First-principles data

Task: estimate the r²SCAN+rVV10 result for In4SSe [C2/m].
Answer: bulk modulus 37 GPa

Task: estimate the r²SCAN result for Cr3Pd [Cmmm].
Answer: V/N 14.1 Å³/atom

Q: What does r²SCAN shifted to the HSE06 gap give for ScAsS [Pnma]?
A: The refractive index along the a axis at 589 nm is 4.40, the refractive index at 589 nm for light polarized along b is 5.08 and the refractive index for 589 nm light polarised parallel to the c-axis is 3.69.

Q: What does r²SCAN give for La2MoTe3O12 [Pnma]?
A: The effective mass of electrons along the crystallographic a axis is 3.6 m₀, the effective mass of electrons along the crystallographic b axis is 5.3 m₀ and the me*[001] is 15 m₀.

Q: What does r²SCAN give for Cr5Se8 [C2/m]?
A: The stiffness matrix element C44 is 24.0 GPa, the stiffness matrix element C55 is 22.1 GPa, the stiffness matrix element C66 is 28.1 GPa, the stiffness matrix element C15 is 2.9 GPa, the stiffness matrix element C25 is 1.8 GPa and the stiffness matrix element C35 is 5.0 GPa.

Q: What does GGA-PBEsol give for Pt3Cu2 [R-3m]?
A: The bulk modulus is 238 GPa.

Q: What does r²SCAN shifted to the HSE06 gap give for RbBe2RhF8 [R-3m]?
A: The refractive index in the long-wavelength limit is 1.44, the high-frequency dielectric constant is 2.07, the refractive index at a wavelength of 589 nm is 1.45, the long-wavelength birefringence is 0.021, the birefringence value (Δn) at λ = 589 nm is 0.022 and the reciprocal dispersive power is 54.

As measured, unstrained MoTe2 (P63/mmc) has a thermal conductivity of 19 W/(m K) (single crystal, in the basal plane, 300 K, beam-offset TDTR) and a thermal conductivity of 2.5 W/(m K) (single crystal, along c, 300 K, TDTR).
Q: What does rVV10 give for 2H-MoTe2 [P63/mmc] (-0.5% uniaxial strain along [1-100])?
A: The lowest optical-branch frequency at the BZ center (negative for an imaginary mode) is 22.76 1/cm, the directionally averaged lattice thermal conductivity κL at 300 K is 14.44 W/mK, the 300 K lattice thermal conductivity (LTC) transverse to the c axis is 20.46 W/mK, the c-axis κ_lat at 300 K is 2.403 W/mK and the average lattice thermal conductivity of the isotopically pure crystal at 300 K is 15.34 W/mK.

Task: estimate the r²SCAN result for MoSi2 [Pnma].
Answer: nearest-neighbour Si–Si distance 2.42 Å and minimum Mo–Si interatomic distance 2.52 Å

Task: estimate the PET-MAD-S 1.6+D3(BJ) (machine-learned potential) result for GeAsSe [Pnna] (-3% biaxial strain parallel to (001)).
Answer: lowest optical-branch frequency at the BZ center (negative for an imaginary mode) 22.63 1/cm

Task: estimate the HSE result for a neutral Mo vacancy (site 3 of 3) in WMo3N2 [P-4m2] (24-atom cell).
Answer: DOS within ~0.4 eV of EF 0.420 states/eV per atom

Q: What does r²SCAN give for Pd3Pt3Zn2 [Pmmm]?
A: The stiffness matrix element C44 is 68.7 GPa, the stiffness matrix element C55 is 78.5 GPa and the stiffness matrix element C66 is 62.0 GPa.